Simulation summary

Compound	Symmetry	Case	Functional	Remark	Result	experiment
Ir2AgGa2	P4/mbm, tetragonal	-	r2SCAN	-	ρλ product along the least favorable axis 16.1 ×10⁻¹⁶ Ω m²	-
ZrSi2 on InGaAs2(001)	-	-	r2SCAN with HSE06 band edges	this method failed a lab check: a barrier's change between two contacts on one III–V crystal; this method failed a lab check: a barrier's change between two nitrides or other such compounds on Si or Ge	Schottky barrier Φn 0.152 eV; Schottky barrier Φp 0.367 eV	-
MgHgCd2Se4	I-42m, tetragonal	Li_{Hg} defect, at the chemical potential limit most favorable to the defect	r2SCAN+rVV10 with HSE06 band edges	-	E_f(q = +1, EF = E_VBM) 1.07 eV; E_f(q = 0, EF = E_VBM) 1.09 eV; E_f(q = -1, EF = E_VBM) 1.20 eV	-
Mn2Co4Ga2C	I4/mmm	-	r2SCAN	-	CIE L* 76; colour parameter a* -3; CIE 1976 b* coordinate 1; C* value in CIELAB color space 3	-
NaPuWMoO8	I-4, tetragonal	-	r2SCAN+U	-	magnitude of the Pu spin magnetic moment with spin-orbit coupling 4.29 μB; net spin moment with SOC 4.84 μB per formula unit	-
Y3Mg3Pd2Au	P-62m, hexagonal	-	r2SCAN	-	Y 4d partial density of states at the Fermi level per eV per Y atom 1.40; Pd 4d partial density of states at the Fermi level per eV per Pd atom 0.14; Au 5d partial density of states at the Fermi level per eV per Au atom 0.078	-
NiCuZn2	P4/mmm, tetragonal	-	r2SCAN	-	R(450 nm) 50 %; R(550 nm) 53 %; R(633 nm) 47 %; R(650 nm) 46 %	-
Sc3Bi2Se	P-3m1	-	r2SCAN	-	shear modulus G 42 GPa; Young's modulus 104 GPa	-
Ag3Sn	Fm-3m, cubic	-	r2SCAN	-	Ag 4d partial density of states at the Fermi level per eV per Ag atom 0.039; Sn 5s partial density of states at the Fermi level per eV per Sn atom 0.069; Sn 5p partial density of states at the Fermi level per eV per Sn atom 0.46	-
MnInVF6	C2, monoclinic	-	r2SCAN+U	-	elastic stiffness C44 10.0 GPa; elastic stiffness C55 9.3 GPa; elastic stiffness C66 11.6 GPa; elastic stiffness C15 3.1 GPa; elastic stiffness C25 -4.3 GPa; elastic stiffness C35 -0.6 GPa	-
CsTl2InCl4	P2/m, monoclinic	-	HSE06	-	calculated smallest direct band-gap energy Eg,dir 3.06 eV; calculated band gap including spin-orbit coupling 2.90 eV; calculated lowest direct bandgap including spin-orbit interaction 2.90 eV	-
ZrCo2P2	I4/mmm, tetragonal	-	r2SCAN	metallic, and in good metals electrons carry most of the heat	B/G ratio 1.76; longitudinal sound velocity vL 7.12 km/s; transverse sound velocity 4.05 km/s; mean sound velocity vm 4.50 km/s; Debye temp. 576 K; amorphous limit of the lattice thermal conductivity 1.6 W/m·K	-
P63mc GaN(11-20) on I-42d CaGeN2(001)	-	-	r2SCAN+rVV10	-	ideal work of separation (W_sep) 3.18 J/m^2; d_min (film–substrate) 1.89 Å; interface dipole Δ 1.98 eV	-
glassy Si–N–H (38 at.% Si, 27 at.% N and 35 at.% H, mass density 2.098 g cm⁻³)	-	-	r2SCAN+rVV10	a learned potential made the glass	Cahill-Pohl lower limit to the thermal conductivity at 300 K 1.3 W/m·K; high-temperature limit of the Cahill-Pohl minimum thermal conductivity 1.6 W/m·K; vL 7.01 km/s; transverse sound velocity 4.11 km/s	-
LiSi2N3	Cmc21	-	r2SCAN	-	centroid of the Li-projected phonon DOS 385 cm^-1; centroid of the Si-projected phonon DOS 539 cm^-1; centroid of the N-projected phonon DOS 658 cm^-1	-
Sr2MnTiO5	Ima2, orthorhombic	-	r2SCAN+U	-	electron density-of-states effective mass 1.9 mₑ; NC (300 K) 6.3e+19 cm⁻³; separation between the lowest conduction band and the next one of the same spin 0.76 eV; effective mass of a hole (m*h) 7.1 mₑ; hole density-of-states effective mass 8.7 mₑ; effective density of states in the valence band at 300 K 6.4e+20 cm⁻³	-
Na2In2GeS6	Cc, monoclinic	-	r2SCANh	-	mean atomic volume 25.6 Å³/atom	volume 25.07 Å³/atom (293 K, diffraction)
CdxMg1−xGeAs2 (x = 0.875)	I-42d, tetragonal	configurationally random alloy	r2SCAN+rVV10	-	enthalpy of formation -0.16 eV atom⁻¹	-
SrTeCl6	R-3, rhombohedral	-	r2SCAN+rVV10	-	effective hole mass parallel to the ab plane 6.0 mₑ; mh* (∥ c) 4.6 mₑ	-
BaCu2Se2	I4/mmm	-	r2SCAN + spin-orbit coupling	-	band gap Eg including spin-orbit coupling (r2SCAN) 0.63 eV	BaCu2Se2 (Pnma): band gap 1.63 eV (diffuse reflectance)
Ba5Ca2Nb3O15	I4/m, tetragonal	-	r2SCAN	-	net spin moment 0.04 μB/atom	-
KAgSO4	P31c, trigonal	-	r2SCAN	-	enthalpy of formation -1.49 eV atom⁻¹	-
(001)-oriented Zr3SiO8 surface	I-42m, tetragonal	-	r2SCAN	-	specific surface energy 1.39 J/m^2	-
GaGeNbO6	P321, trigonal	spin polarization neglected	r2SCAN+U	-	mass density 6.00 g/cm³	-
Sr7Hf(BO3)6	R-3, rhombohedral	-	r2SCAN	-	frequency ω of the strongest infrared-active mode 1155 cm^-1; integrated IR intensity (strongest peak) 6701 km/mol; sum of IR intensities 24577 km/mol; maximum polar-mode LO frequency ωLO 1390 cm^-1	-
Au3Zn2Sn2	C2/m, monoclinic	-	r2SCAN	-	electronic density of states at the Fermi level N(EF) 0.32 per eV per atom	-
Y2Zn6In	P-3m1	-	PBEsol	-	D(E) averaged from about 0.2 eV below to about 0.2 eV above EF 0.583 states/eV per atom	-
(100)-oriented SmScGe surface	I4/mmm, tetragonal	8.6-Å-thick slab	PBEsol	-	net spin moment 2.05 μB/atom	-
IrIn2	Fm-3m, cubic	-	r2SCAN	-	compression modulus 121 GPa	-
SnN2Se2	C2/m	-	r2SCAN+rVV10	-	shear modulus G 11.2 GPa; Young's modulus 27.8 GPa; Poisson's ratio 0.24; mass density 4.10 g/cm³; bulk modulus (K) 11.1 GPa; AU 8.8	-
barium titanium oxide	C2/c, monoclinic	-	r2SCAN	-	enthalpy of formation -3.27 eV atom⁻¹	BaTiO3 (P4mm): formation enthalpy -394.8 kcal/mol
NH4Fe(HCO2)Cl2	C2/c, monoclinic	-	r2SCAN+U+rVV10	-	effective density of states in the valence band at 300 K 2.1e+21 cm⁻³; E(VB) − E(VB−1) in the spin channel of the valence-band maximum 0.00 eV; ΔE to VB top of opposite spin 0.50 eV	-